Computed values

With hybrid DFT (HSE06), we obtain for KBaP5 (Imm2) a calculated energy gap of 0.0 eV.
Calculations on C (R-3m) (at 2 GPa) with hybrid DFT (HSE06) yield a calculated energy gap of 0.0 eV. In experiments on C (diamond, Fd-3m) at ambient pressure, the band gap is 5.4 eV (0 K).
With DD-r²SCANH with spin-orbit coupling, we obtain for ordered NbBr3.5Cl0.5 (Cc) a calculated energy gap of 1.6 eV.
With DFT (r2SCAN), we obtain for rutile GeO2 (P42/mnm) (+1% biaxial strain in the (001) plane, other dimensions held) a calculated energy gap of 2.1 eV. Experiment gives unstrained GeO2 (rutile, P42/mnm) a band gap of 4.68 eV (10 K, optical absorption).
With hybrid DFT (HSE06), we obtain for SnBrF (Pnma) a calculated energy gap of 4.0 eV.
Calculations on LiBe2BO4 (Pc) with DFT (r2SCAN) yield a calculated energy gap of 8.2 eV.
With HSE06@PBE, we obtain for Na2BaMgP2O8 (P-3) (-2.25% biaxial strain in the (0001) plane) a calculated energy gap of 7.0 eV.
Calculations on Cs2Ba2NH3 (R-3m) with G0W0 with spin-orbit coupling yield a calculated energy gap of 2.1 eV.
With hybrid DFT (HSE06), we obtain for zircon-type LuVO4(110) surface (7.4 Å film) a calculated energy gap of 4.2 eV. Experiment gives bulk LuVO4 (I41/amd) a band gap of 3.8 eV (single crystal).
With DFT (r2SCAN), we obtain for Rb5TaCu2P4 (Pc) a calculated energy gap of 0.4 eV.
Calculations on α-Ti (P63/mmc) (+1.6% biaxial strain in the (0001) plane, other dimensions held) with AM05 yield a calculated energy gap of 0.0 eV. Measurements on unstrained Ti (P63/mmc) find a band gap of 0 eV (a metal, no gap).
With hybrid DFT (HSE06), we obtain for SrBiCuS3 (P4/nmm) a calculated energy gap of 0.5 eV.